First-principles data

- Ga$_2$GeTe (I$\bar{4}$2d): r2SCAN+rVV10 pressure coefficient of the highest-frequency mode 6.1 cm-1/GPa, mode Grüneisen parameter γ(ω$_{max}$) 1.15, minimum phonon Gruneisen parameter with a low-frequency cutoff of 50 cm-1 -1.5, B$_0$ 56 GPa
- Nb$_2$VB$_4$ (Immm): r2SCAN Drude plasma energy ħΩ_p 5.04 eV, rms electron group velocity at E$_F$ 5.09 ×10⁵ m/s, λ × ρ$_0$ 10.6 ×10⁻¹⁶ Ω m², ω$_p$,min 4.72 eV, maximum plasma frequency 5.46 eV, ρ$_{0λ}$ along the best axis 8.51 ×10⁻¹⁶ Ω m²
- LiBa$_4$CuO$_4$(CO$_3$)$_2$ (I$\bar{4}$2m): r2SCAN r.m.s. amplitude of thermal vibration of Li along the c-axis at T = 298 K 0.143 Å, u$_{rms}$ of Li perpendicular to c at 298 K 0.221 Å, r.m.s. amplitude of thermal vibration of Ba along the c-axis at T = 298 K 0.086 Å, u$_{rms}$ of Ba perpendicular to c at 298 K 0.088 Å, r.m.s. amplitude of thermal vibration of Cu along the c-axis at T = 298 K 0.079 Å, u$_{rms}$ of Cu perpendicular to c at 298 K 0.074 Å
- open-framework elemental silicon (Si24), +1.6% strain along the [001] axis, no transverse cell relaxation: GFN1-xTB (tight binding) calculated minimum direct energy gap 0.555 eV [measured: unstrained Si (Cmcm): smallest direct gap 1.39 eV (powder, optical absorption edge)]
- Sc$_6$FeIn$_2$ (P$\bar{6}$2m): r2SCAN (remark: metallic, and in good metals electrons carry most of the heat) K/G 1.91, v$_l$ 5.04 km s⁻¹, shear sound velocity 2.80 km s⁻¹, average sound velocity 3.12 km s⁻¹, Debye temperature θ$_D$ 329 K, κ$_{min}$ 0.74 W/m·K
- CaZnAl (C2/m): N12 DOS near E$_F$ (about ±0.2 eV) 0.482 states/eV per atom
- Ta$_3$AlC$_2$ MAX phase, +1.5% strain applied along the [1$\bar{1}$00] axis: AM05 DOS near E$_F$ (about ±0.4 eV) 0.209 states/eV per atom
- Mn$_2$Fe$_3$Cr(PO$_4$)$_6$ (P1): r2SCAN+U elastic constant C$_{11}$ 181 GPa, elastic constant C$_{12}$ 114 GPa, elastic constant C$_{13}$ 92.9 GPa, elastic constant C$_{22}$ 207 GPa, elastic constant C$_{23}$ 102 GPa, elastic constant C$_{33}$ 213 GPa